BaCrF5 in No. 19 by r²SCAN+U => shear modulus 26.1 GPa, Young's modulus 66.6 GPa, Poisson ratio 0.28, density 4.83 g/cm³, hydrostatic bulk modulus 46.9 GPa, universal anisotropy index 0.86
PbZnSbF in No. 129 by PET-MAD-S 1.6 (machine-learned potential) => energy of formation -1.0 eV per atom
ordered Cs1.5Rb0.5LiP in No. 6, -3% [100] uniaxial strain by PBEsol (remark: without LO-TO splitting) => top optical phonon 506 cm⁻¹
Ni3C(01-12) grown on MgTi2O5(001) by r²SCAN+rVV10 (remark: this method failed a lab check: work of separation) => work of separation 1.71 J/m²
HfPdAu2 in No. 59 by r2SCAN => permittivity at 633 nm (ε1) 4.3, permittivity at 633 nm (ε2) 12
Sr2Cu3O5 in No. 65, neutral V_{O} center, under O-rich conditions, 4j site with fractional coordinates 0, 0.2, 0.5 by r2SCAN => unrelaxed formation energy 3.00 eV, change of net moment 0.0 μB
Sc2HgTl in No. 225 by r2SCAN => colour CIELAB (L*) 77, colour CIELAB (a*) -1, colour CIELAB (b*) -2, colour CIELAB (C*) 2
FeCoNiPt in No. 47 by r²SCAN+SOC => magnetic anisotropy constant 5.44 MJ/m³, magnetic anisotropy energy 0.56 meV per magnetic atom, magnetic anisotropy field 9.6 T, magnetic hardness parameter 1.83, bound on the energy product 404 kJ/m³, spin magnetisation 1.42 T [observed: FeCoNiPt (alloy, Fm-3m): saturation moment per atom = 1.452 μB (50 K, isothermal magnetization)]
TiNiSn(110) grown on BaPbO3(001) by r²SCAN+rVV10 => work of separation 4.40 J/m², shortest distance across 1.82 Å
Cd(10-10)/Ca3WO6(001) by r²SCAN+rVV10 with HSE06 band edges (remark: this method failed a lab check: a barrier's change between two metals on one substrate) => electron barrier 0.51 eV, hole barrier 4.11 eV
Mn3P in I4/mmm by r2SCAN => bulk modulus 104 GPa
Na2LaHoTe4 in No. 10 by r²SCAN+rVV10 shifted to the HSE06 gap => refractive index at long wavelengths 2.61, electronic permittivity 6.80, refractive index at 589 nm 2.96, birefringence at long wavelengths 0.163, birefringence at 589 nm 0.288, onset of direct absorption at 1 per μm 2.69 eV
LuTaC2 in No. 166 by r²SCAN+DMFT at 600 K with a fixed double counting, paramagnetic => paramagnet's gap by DMFT 0.0 eV, mass enhancement by DMFT 1.01, electronic heat capacity coefficient γ by DMFT, per formula unit 1.3 mJ/(mol K²), instantaneous local moment by DMFT 1.572 μB, lasting local moment by DMFT 0.00 μB
Nb14WFe in No. 123 by r2SCAN => states at Fermi level with spin-orbit coupling 1.10 per eV per atom, cohesive energy with spin-orbit coupling 6.30 eV/atom
CdCoP4O12 in C2/c by r²SCAN+U => electrons per atom (filled shells, Cd 4d) 10, band centre from the valence band top (filled shells, Cd 4d) -6.36 eV, electrons per atom (filled shells, Co 3d) 7.2, band centre from the valence band top (filled shells, Co 3d) -2.14 eV, electrons per atom (filled shells, P 3p) 1.1, band centre from the valence band top (filled shells, P 3p) -6.45 eV
alpha-Zr5Si4 by r2SCAN (remark: metallic, and in good metals electrons carry most of the heat) => electronic thermal conductivity by Wiedemann Franz at 300 K 8.9 W/(m K), bulk over shear modulus 1.58, longitudinal sound speed 6.75 km/s, transverse sound speed 3.96 km/s, mean sound speed 4.39 km/s, Debye temperature 494 K, minimum lattice thermal conductivity 1.2 W/(m K)
TlAlCl2F4 in No. 12 by r2SCAN => lowest optical phonon at the zone centre (negative if imaginary) 86.99 cm⁻¹, mean electronic relative permittivity 2.994, long-wavelength refractive index (mean over directions) 1.730
Sr2MgAg in No. 38 by r2SCAN => elastic constant (C11) 34.7 GPa, elastic constant (C12) 21.2 GPa, elastic constant (C13) 16.9 GPa, elastic constant (C22) 27.9 GPa, elastic constant (C23) 18.3 GPa, elastic constant (C33) 32.8 GPa
TlPbO2Br in No. 11 by r²SCAN+rVV10 => mean electron mass 1.50 electron masses
zinc-blende ZnSe, Cl_{Se}-V_{Zn} by HSE06 (remark: the host may rearrange around Cl_Se–v_Zn(+1)) => transition level above valence band (+1/-1) 0.35 eV, transition level below conduction band (+1/-1) 2.07 eV
Ti4BO in No. 10 by r2SCAN (remark: without LO-TO splitting) => top optical phonon 675 cm⁻¹
SiYAlON glass (28.9 at.% Si, 8.4 at.% Y, 2.8 at.% Al, 29.9 at.% O and 29.9 at.% N) by r²SCAN+rVV10 (remark: a learned potential made the glass) => density 3.42 g/cm³
Sr2CoScPO3 in No. 129 by r2SCAN => states at the Fermi level 0.11 per eV per atom
La2Rh3PtAs4 in No. 115 by r2SCAN => resistivity times mean free path along worst axis 44.3 ×10⁻¹⁶ Ω m²
Mo4SnPb3O16 in No. 146 by HSE06 => volume 18 Å³ per atom
Ti4CuAuN2 in No. 187 by r2SCAN (remark: metallic, and in good metals electrons carry most of the heat) => longitudinal sound speed 5.95 km/s, transverse sound speed 3.04 km/s, mean sound speed 3.41 km/s, Debye temperature 433 K, minimum lattice thermal conductivity 1.2 W/(m K)
FrBaAsSe4 in No. 11 by r²SCAN+rVV10 => mean Bader charge (Fr) 0.83 e, mean Bader charge (Ba) 1.47 e, mean Bader charge (As) 0.65 e, mean Bader charge (Se) -0.74 e
Na3Ni2SnO6 in P-1 by r²SCAN+U => calculated band gap 0.6 eV
C7H8CdN4O5S in No. 4 by r²SCAN+rVV10 => nearest neighbours (O–H) 0.98 Å, nearest neighbours (C–H) 1.08 Å, nearest neighbours (C–N) 1.30 Å, nearest neighbours (C–C) 1.39 Å, nearest neighbours (O–S) 1.46 Å, nearest neighbours (Cd–O) 2.29 Å
Mg2Pd4Pt3 in C2/m by r2SCAN => interband ε2 (0.5 eV) 70, interband ε2 (0.75 eV) 52, interband ε2 (1 eV) 45, interband ε2 (1.25 eV) 41, interband ε2 (1.5 eV) 36, interband ε2 (2 eV) 25
NpSbSe4 in No. 12 by r²SCAN+rVV10 => states at the Fermi level per eV per atom of its element (Np 6d) 0.32, states at the Fermi level per eV per atom of its element (Np 5f) 0.41, states at the Fermi level per eV per atom of its element (Sb 5s) 0.48, states at the Fermi level per eV per atom of its element (Sb 5p) 0.050, states at the Fermi level per eV per atom of its element (Se 4p) 0.38
La3UO6Cl3 in P63/m by r2SCAN => field gradient Vzz (La) -3.09 ×10²¹ V/m², field gradient's asymmetry (La) 0.54, quadrupole coupling size (La) 15.4 MHz, highest NQR line (La) 3.19 MHz, field gradient Vzz (U) -105 ×10²¹ V/m², field gradient's asymmetry (U) 0.00